Simulation summary

With PBEsol, we obtain for wurtzite GaP (P63mc) (+3% biaxial strain in the (11-20) plane) a volume of 21 Å³ per atom. Experimentally, unstrained GaP (F-43m) has a volume of 20.24 Å³/atom (diffraction). With r²SCAN, we obtain for monoclinic RbTlPbO3 (P21/m) a mean electron mass of 0.58 electron masses. Calculations on Cu2CdSnTeSe3 (Cm) with HISS yield a calculated band gap by HISS of 0.95 eV and a calculated excess of the least direct gap over the band gap by HISS of 0.00 eV. Calculations on β-BaO2H2 (001) on top of orthorhombic YF3 (101) with r2SCAN+rVV10 with HSE06 band edges yield a valence offset (film less substrate) of 4.64 eV and a conduction offset (film less substrate) of 0.81 eV. Calculations on 1T-PdSe2 with optB88-vdW yield a volume of 21 Å³ per atom. Experimentally, PdSe2 (Pbca) has a volume of 21.20 Å³/atom (diffraction). Calculations on rhombohedral SrPd (R-3m) with r2SCAN+SOC yield an energy of formation of -0.5 eV per atom. Calculations on YSeO (Cmce) with r²SCAN yield a calculated smallest direct gap of 1.722 eV. With HSE06 with spin–orbit coupling, we obtain for the AlGaSb (Al content 43.75%)/InAlSb (In content 31.25%) heterojunction on a (001) In0.3125Ga0.6875Sb substrate an electron barrier from the first layer into the second of 0.291 eV, a hole barrier from the first layer into the second of 0.139 eV, a calculated first layer's gap of 0.914 eV and a calculated second layer's gap of 1.34 eV. With r2SCAN with spin–orbit coupling, we obtain for orthorhombic CsCaInS3 (Cmcm) a valence spin splitting of 0.00 meV, a valence spin splitting coefficient α of 0.00 eV Å, a conduction spin splitting of 0.00 meV and a conduction spin splitting coefficient α of 0.00 eV Å. With r²SCAN, we obtain for triclinic Rb7Cu3O8 (P1) an electron mass (along c) of 5.1 m_e and an electron mass (at 11° from [1−10]) of 30 m_e. Calculations on Pr2SmN3 (P-3m1) with r2SCAN shifted to the HSE06 gap (remark: 4f levels left out) yield a calculated onset above band gap of 0.13 eV, an onset of direct absorption at 10 per μm of 0.76 eV, a direct absorption at 589 nm of 24 per μm and an efficiency of an ideal solar cell 0.5 μm thick by direct absorption of 16.5 %. With r²SCAN, we obtain for orthorhombic LaYGa2 (Amm2) (remark: metallic, and in good metals electrons carry most of the heat) an electronic thermal conductivity by Wiedemann Franz at 300 K of 8.3 W/(m K), a bulk over shear modulus of 1.65, a longitudinal sound speed of 4.24 km/s, a transverse sound speed of 2.45 km/s, a mean sound speed of 2.72 km/s, a Debye temperature of 273 K and a minimum lattice thermal conductivity of 0.58 W/(m K). Calculations on monoclinic RbAg3Te2 (C2/m) with DD-RSH-CAM with spin-orbit coupling yield a calculated excess of the least direct gap over the band gap by DD-RSH-CAM of 0.01 eV. Calculations on monoclinic LaBiO2Se (P21/m) (at 600 K) with r²SCAN yield a median speed (heat carriers along the best direction) of 1.6 km/s and a median lifetime (heat carriers along the best direction) of 2.4 ps. With r²SCAN, we obtain for the (110) surface of NdFe4Al8 (I4/mmm) (ending in 2 Al over 2 Al and 2 Fe) a work function of 4.0 eV. Calculations on trigonal NiSnTeO6 (P-31c) (at 600 K) with r2SCAN+U yield a frequency below which heat is carried in 100 nm grains (50%) of 102 cm-1 and a frequency below which heat is carried in 100 nm grains (90%) of 236 cm-1. Calculations on tetragonal Rh5Zn2SnB2 (P4/mbm) with r²SCAN yield a mean interband ε2 from 800 to 2500 nm of 36. With r²SCAN, we obtain for γ-P3N5 an isochoric specific heat at 298 K of 0.619 J/(g K). Calculations on MnAlCrO4 (Imma) with r2SCAN+U yield an electron mass (along c) of 0.91 m_e, an electron mass (along b) of 1.1 m_e and an electron mass (along a) of 1.5 m_e. With r2SCAN+rVV10 with HSE06 band edges, we obtain for C vacancy in C9H7NO4Zn (C2/c) (site 8f at 0.22 0.28 0.77) (remark: further charges may be stable) a transition level above valence band (+2/0) of 1.57 eV and a transition level below conduction band (+2/0) of 3.12 eV. With r²SCAN, we obtain for BaRe2O8 (P-3) (remark: without LO-TO splitting) a top optical phonon of 1017 cm⁻¹. With r2SCAN shifted to the HSE06 gap, we obtain for monoclinic CaOBr2 (Cm) an onset of direct absorption at 1 per μm of 4.01 eV, a calculated onset above band gap of 0.55 eV, an onset of direct absorption at 10 per μm of 4.50 eV, a direct absorption at 589 nm of 0.00 per μm and an efficiency of an ideal solar cell 0.5 μm thick by direct absorption of 0.0 %. With r²SCAN, we obtain for Cr2MnSi (Immm) a mean Bader charge (Cr) of 0.34 e, a mean Bader charge (Mn) of -0.24 e and a mean Bader charge (Si) of -0.44 e. With r²SCAN, we obtain for the B_Mg + Mg_B antisite pair in tetragonal Mg2B25 (P-4n2) (charge: 0) (remark: ends as another defect, in which an exchanged atom lies far from the site that it was given) an energy to exchange two nearby atoms of 3.91 eV. Calculations on Mg6VH16 (Fm-3m) with r²SCAN yield a quadrupole coupling size (V) of 0.086 MHz and a highest NQR line (V) of 0.018 MHz. With r2SCAN with spin–orbit coupling, we obtain for n-type carriers in tetragonal HgBeTe2 (I-42d) a Seebeck coefficient at 300 K (doping 1e+18 per cm³) of -507 μV/K, a Seebeck coefficient at 300 K (doping 1e+19 per cm³) of -312 μV/K, a Seebeck coefficient at 300 K (doping 1e+20 per cm³) of -139 μV/K and a Seebeck coefficient at 300 K (doping 1e+21 per cm³) of -40 μV/K. Calculations on rhombohedral AlTiV2O6 (R3) with r2SCAN+U yield a nearest neighbours (Al–O) of 1.85 Å, a nearest neighbours (Ti–O) of 1.92 Å and a nearest neighbours (V–O) of 2.00 Å. Calculations on orthorhombic La4SnTe2S (Imma) with r2SCAN+rVV10 yield a colour CIELAB (L*) of 63, a colour CIELAB (a*) of -3, a colour CIELAB (b*) of 4 and a colour CIELAB (C*) of 5. With HSE06, we obtain for rhombohedral RbPd2Se3 (R-3m) a calculated least direct gap of 1.31 eV, a calculated band gap with spin-orbit coupling of 1.15 eV and a calculated least direct gap with spin-orbit coupling of 1.15 eV. Calculations on rhombohedral Fr2BaZn3F12 (R-3m) with r²SCAN yield a plasma frequency of 1.16 eV, a rms Fermi velocity of 1.89 ×10⁵ m/s, a resistivity times mean free path of 72.6 ×10⁻¹⁶ Ω m², a lowest plasma frequency of 0.18 eV, a highest plasma frequency of 1.41 eV and a resistivity times mean free path along best axis of 48.9 ×10⁻¹⁶ Ω m². With r²SCAN, we obtain for tetragonal Hf2Co2Ir2GaAl (P-4m2) a sizes of spin moments (with spin-orbit coupling, Co) of 1.46 μB. With r²SCAN, we obtain for In2Al2As3Sb (Cm) a lowest optical phonon at the zone centre (negative if imaginary) of 46.84 cm⁻¹.